DFT results

formula, symmetry, system, method, result, measured
F7 Pb1 Sb1, P2₁, -, DFT-HSE06, calculated least direct gap 5.07 eV, -
Eu1 Mg2 Sb2, P3̄m1, r2SCAN+rVV10 optimized structure, LC-ωPBE, calculated least direct gap 6.01 eV, -
rutile tin dioxide, P4₂/mnm, at the r2SCAN geometry, evGW0, calculated least direct gap 3.53 eV, "band gap = 3.8 eV (rutile, powder, UV-vis-NIR diffuse reflectance)"
magnesium zirconate (MgZrO₃), R3̄, -, DFT-HSE06, calculated least direct gap 6.25 eV, -
I-copper tungsten selenide, -, -, DFT-HSE06, calculated least direct gap 2.18 eV, -
ordered Rb₀.₂K₀.₈H, C2/m, -, DFT-HSE06, calculated least direct gap 4.32 eV; calculated band gap with spin-orbit coupling 4.32 eV, -
Ca1 O8 Ti1 V2, P2₁/m, -, DFT-r2SCAN, calculated least direct gap 2.65 eV, -
Ca1 Mg2 P2, Pnma, -, DFT-r2SCAN, calculated least direct gap 2.12 eV, -
La2 Ni2 O5, C2/c, -, GW (G0W0@r2SCAN), calculated least direct gap 2.24 eV; calculated band gap with spin-orbit coupling 2.23 eV; quasiparticle weight at valence top 0.66; quasiparticle weight at conduction bottom 0.67, -
Ag2TcO2F4, C2/m, -, DFT-HSE06, calculated least direct gap 2.12 eV, -
EuAlF5, Immm, -, DFT-HSE06, calculated least direct gap 3.20 eV, -
Ag4 I2 O4 Se1, Pna2₁, -, DFT-HSE06, calculated least direct gap 2.11 eV; calculated band gap with spin-orbit coupling 2.04 eV; calculated least direct gap with spin-orbit coupling 2.05 eV, -